First-principles data

FeHf3Rh2 (P4/mmm, No. 123) was studied in PBEsol+DMFT, where its electronic specific heat coefficient equals 19.416 mJ/(mol K²).
Within r2SCAN, harmonic, LiO2 (R-3m, No. 166) is found to have a phonon entropy at 298 K calculated with r2SCAN of 57.0 J/(mol K), a max. phonon frequency at q = 0 (r2SCAN, without NAC) of 1283 1/cm, a r²SCAN minimum phonon frequency (negative if imaginary, otherwise set to 0) of 0 1/cm, a r2SCAN frequency of the lowest optical mode at Γ (negative values denote imaginary frequencies) of 307 1/cm, a centre of gravity of the r²SCAN vibrational density of states of 373 1/cm and a zero-point vibrational energy (ZPVE) from the r2SCAN meta-GGA of 69.3 meV atom⁻¹.
Br2Cs3I5In2 (I4/mmm, No. 139) was studied in r2SCAN+rVV10, where its distance to the convex hull equals 53 meV atom⁻¹, its E_coh per atom equals 2.75 eV per atom, its N(E_F) equals 0.15 per eV per atom, its γ_band equals 4.3 mJ/(mol K²), its theoretical density equals 4.38 g/cm3 and its ΔH_f (incl. SOC) equals -1.252 eV per atom.
ScNbRu2 (Fm-3m) was studied in DFT-r2SCAN, where its distance to the convex hull equals 0.0 meV atom⁻¹, its E_coh per atom equals 6.36 eV per atom, its N(E_F) equals 0.13 per eV per atom, its γ_band equals 1.20 mJ/(mol K²) and its theoretical density equals 8.87 g/cm3.
Within first-order quasi-harmonic phonons in HSE06 (with r2SCAN's k-mesh correction), Sc2InS4 (C2/m) is found to have a coefficient of linear thermal expansion α_L at 300 K, averaged over directions (HSE06 hybrid functional) of 8.3 ×10⁻⁶ K⁻¹, a mean linear thermal expansion coefficient from 300 to 1000 K calculated with HSE06 of 9.0 ×10⁻⁶ K⁻¹, a mode-averaged Gruneisen parameter ⟨γ⟩ from HSE06 at T = 300 K of 0.45, a HSE06 thermal pressure coefficient at 300 K of 0.71 MPa/K, a B_Reuss at 300 K from HSE06 of 28.4 GPa and a specific heat at constant pressure at 300 K calculated with HSE06 of 158.9 J/(mol K).
Within r2SCAN+rVV10, GaLa4NTe (Cmcm, No. 63) is found to have a distance to the convex hull of 105 meV atom⁻¹, an E_coh per atom of 5.02 eV per atom, a N(E_F) of 0.70 per eV per atom, a γ_band of 11.48 mJ/(mol K²), a theoretical density of 6.43 g/cm3 and a ΔH_f (incl. SOC) of -1.124 eV per atom.
Within DFT-r2SCAN, Ni3P4Sc2 (P-4m2, No. 115) is found to have a distance to the convex hull of 11 meV atom⁻¹, an E_coh per atom of 4.99 eV per atom, a N(E_F) of 0.31 per eV per atom, a γ_band of 6.57 mJ/(mol K²) and a theoretical density of 5.18 g/cm3.
Within PBEsol+DMFT, orthorhombic NiGe (Pnma) is found to have an electronic specific heat coefficient of 1.380 mJ/(mol K²).
Experiment gives CdP2 (P43212) a heat capacity of 68.19 J/(mol K) (300 K). Within DFT-PBEsol, CdP2 (I4_122, No. 98) is found to have a lowest zone-centre optic mode frequency (negative when imaginary) of 60.57 1/cm, an average linear CTE at 300 K of 7.350 ×10⁻⁶ K⁻¹, an overall Grueneisen parameter (T = 300 K) of 0.696, a C_p at 300 K of 66.39 J/(mol K) and a standard entropy at 298.15 K of 91.38 J/(mol K).
Within r2SCAN+rVV10, BiCs2Te3 (Cmcm, No. 63) is found to have a distance to the convex hull of 89 meV atom⁻¹, an E_coh per atom of 2.71 eV per atom, a N(E_F) of 0.11 per eV per atom, a γ_band of 1.56 mJ/(mol K²), a theoretical density of 5.18 g/cm3 and a ΔH_f (incl. SOC) of -0.746 eV per atom.
O8TiW3 (P2, No. 3) was studied in PBEsol+DMFT, where its electronic specific heat coefficient equals 14.40 mJ/(mol K²).
Within DFT-r2SCAN, BaSc2S4 (Cmcm) is found to have a vibrational contribution to the entropy at 50 K of 16.8 J/(mol K), a vibrational contribution to the entropy at 100 K of 61.6 J/(mol K), a vibrational contribution to the entropy at 200 K of 146.3 J/(mol K), a vibrational contribution to the entropy at 298 K of 207.9 J/(mol K), a vibrational contribution to the entropy at 600 K of 324.8 J/(mol K) and a vibrational contribution to the entropy at 1000 K of 412.3 J/(mol K).
Au8BaPd4 (I4/mmm, No. 139) was studied in DFT-r2SCAN, where its distance to the convex hull equals 31 meV atom⁻¹, its E_coh per atom equals 3.80 eV per atom, its N(E_F) equals 0.35 per eV per atom, its γ_band equals 10.7 mJ/(mol K²), its theoretical density equals 14.6 g/cm3 and its ΔH_f (incl. SOC) equals -0.272 eV per atom.
Ba3Ca7Ga4 (C2/m, No. 12) was studied in DFT-r2SCAN, where its distance to the convex hull equals 58 meV atom⁻¹, its E_coh per atom equals 2.57 eV per atom, its N(E_F) equals 0.57 per eV per atom, its γ_band equals 18.9 mJ/(mol K²) and its theoretical density equals 3.23 g/cm3.
Within DFT-r2SCAN, BaGa4Ir2Pd (R-3m, No. 166) is found to have a distance to the convex hull of 82 meV atom⁻¹, an E_coh per atom of 4.52 eV per atom, a N(E_F) of 0.32 per eV per atom, a γ_band of 6.00 mJ/(mol K²), a theoretical density of 9.91 g/cm3 and a ΔH_f (incl. SOC) of -0.544 eV per atom.
Ga2Sc5 (Ibam, No. 72) was studied in DFT-r2SCAN, where its distance to the convex hull equals 66 meV atom⁻¹, its E_coh per atom equals 4.09 eV per atom, its N(E_F) equals 0.94 per eV per atom, its γ_band equals 15.54 mJ/(mol K²) and its theoretical density equals 4.03 g/cm3.
AsBaMn2N (I4mm, No. 107) was studied in PBEsol+DMFT, where its electronic specific heat coefficient equals 79.15 mJ/(mol K²).
LiCaGa4 (P-6m2) was studied in DFT-r2SCAN, where its distance to the convex hull equals 2 meV atom⁻¹, its E_coh per atom equals 2.96 eV per atom, its N(E_F) equals 0.37 per eV per atom, its γ_band equals 5.22 mJ/(mol K²) and its theoretical density equals 4.74 g/cm3.
Sc4Rh2PdCu (R-3m) was studied in DFT-r2SCAN, where its distance to the convex hull equals 14 meV atom⁻¹, its E_coh per atom equals 5.19 eV per atom, its N(E_F) equals 0.55 per eV per atom, its γ_band equals 10.40 mJ/(mol K²) and its theoretical density equals 6.79 g/cm3.
Hf5Pd3 (P4/mmm) was studied in PBEsol+DMFT, where its electronic specific heat coefficient equals 15.408 mJ/(mol K²).
Within r2SCAN, harmonic, at constant volume, CaGe2O7Zr (C2, No. 5) (element: Ca) is found to have a lattice specific heat at 298 K in the harmonic approximation (r2SCAN) of 202 J/(mol K).
Cr3Fe5 (Cmmm, No. 65) was studied in PBEsol+DMFT, where its electronic specific heat coefficient equals 52.328 mJ/(mol K²).
Within DFT-r2SCAN, Cu5Se2Te2 (C2/m, No. 12) is found to have a distance to the convex hull of 68 meV atom⁻¹, an E_coh per atom of 3.31 eV per atom, a N(E_F) of 0.64 per eV per atom, a γ_band of 13.59 mJ/(mol K²), a theoretical density of 6.64 g/cm3 and a ΔH_f (incl. SOC) of -0.078 eV per atom.
AuBa5I5 (C2/m, No. 12) was studied in r2SCAN+rVV10, where its isochoric heat capacity C_V at T = 50 K equals 199 J/(mol K), its isochoric heat capacity C_V at T = 100 K equals 252 J/(mol K), its isochoric heat capacity C_V at T = 200 K equals 268 J/(mol K), its isochoric heat capacity C_V at T = 298 K equals 272 J/(mol K), its isochoric heat capacity C_V at T = 600 K equals 274 J/(mol K) and its isochoric heat capacity C_V at T = 1000 K equals 274 J/(mol K).
Within PET-OMAD-S (machine-learned potential), AlInS2 (Cc, No. 9) is found to have a lowest zone-centre optic mode frequency (negative when imaginary) of 45.67 1/cm, an average linear CTE at 300 K of 17.66 ×10⁻⁶ K⁻¹, an overall Grueneisen parameter (T = 300 K) of 1.084, a C_p at 300 K of 90.92 J/(mol K) and a standard entropy at 298.15 K of 139.56 J/(mol K).
Within r2SCAN+rVV10, GeTe5Y6 (C2/m, No. 12) is found to have a distance to the convex hull of 0.0 meV atom⁻¹, an E_coh per atom of 5.11 eV per atom, a N(E_F) of 0.45 per eV per atom, a γ_band of 12.7 mJ/(mol K²), a theoretical density of 6.04 g/cm3 and a ΔH_f (incl. SOC) of -1.553 eV per atom.
Ce3LiS4 (Pm-3m, No. 221) was studied in DFT-r2SCAN, where its E_coh per atom equals 5.37 eV per atom, its N(E_F) equals 0.40 per eV per atom, its γ_band equals 7.52 mJ/(mol K²) and its theoretical density equals 4.85 g/cm3.
When Lu2O3 (Ia-3) is measured, the heat capacity is 102.1 J/(mol K) (Mn2O3 type, 293 K). Within DFT-r2SCAN, Lu2O3 (Ia-3) is found to have an isochoric heat capacity C_V at T = 50 K of 19.0 J/(mol K), an isochoric heat capacity C_V at T = 100 K of 45.0 J/(mol K), an isochoric heat capacity C_V at T = 200 K of 82.0 J/(mol K), an isochoric heat capacity C_V at T = 298 K of 100.5 J/(mol K), an isochoric heat capacity C_V at T = 600 K of 117.5 J/(mol K) and an isochoric heat capacity C_V at T = 1000 K of 122.0 J/(mol K).
Mg3Pd6Pt (P21/m) was studied in DFT-r2SCAN, where its distance to the convex hull equals 52 meV atom⁻¹, its E_coh per atom equals 4.05 eV per atom, its N(E_F) equals 0.50 per eV per atom, its γ_band equals 11.8 mJ/(mol K²), its theoretical density equals 9.76 g/cm3 and its ΔH_f (incl. SOC) equals -0.504 eV per atom.
Within DFT-r2SCAN, Ca3Cu2Ge4 (C2/m, No. 12) is found to have a distance to the convex hull of 37 meV atom⁻¹, an E_coh per atom of 3.82 eV per atom, a N(E_F) of 0.36 per eV per atom, a γ_band of 7.65 mJ/(mol K²) and a theoretical density of 4.91 g/cm3.
Within DFT-r2SCAN, Pd3TiZr2 (Cmmm, No. 65) is found to have a distance to the convex hull of 92 meV atom⁻¹, an E_coh per atom of 5.29 eV per atom, a N(E_F) of 0.70 per eV per atom, a γ_band of 9.90 mJ/(mol K²) and a theoretical density of 8.59 g/cm3.
Lu3Mg2MnS8 (R-3m, No. 166) was studied in DFT-r2SCAN, where its distance to the convex hull equals 50 meV atom⁻¹, its E_coh per atom equals 4.94 eV per atom, its N(E_F) equals 0.20 per eV per atom, its γ_band equals 6.6 mJ/(mol K²) and its theoretical density equals 4.67 g/cm3.